Calculations on CoGaRh2Sc4 (R-3m) with r²SCAN yield a log-log slope of magnetic moment versus volume of 1.62 and a hydrostatic bulk modulus of 118 GPa. With r²SCAN, we obtain for Ca2La3Mg3 (Immm) a log-log slope of magnetic moment versus volume of 0.73 and a hydrostatic bulk modulus of 27.0 GPa. With r²SCAN, we obtain for Fe2Ga3Mn (Cmmm) a log-log slope of magnetic moment versus volume of 0.71 and a hydrostatic bulk modulus of 127 GPa. Calculations on chromium aluminium carbide MAX phase with r²SCAN yield a log-log slope of magnetic moment versus volume of 2.01 and a hydrostatic bulk modulus of 164 GPa. In experiments on Cr2AlC (P63/mmc), the bulk modulus is 138 GPa (polycrystal, ultrasonic speeds of sound).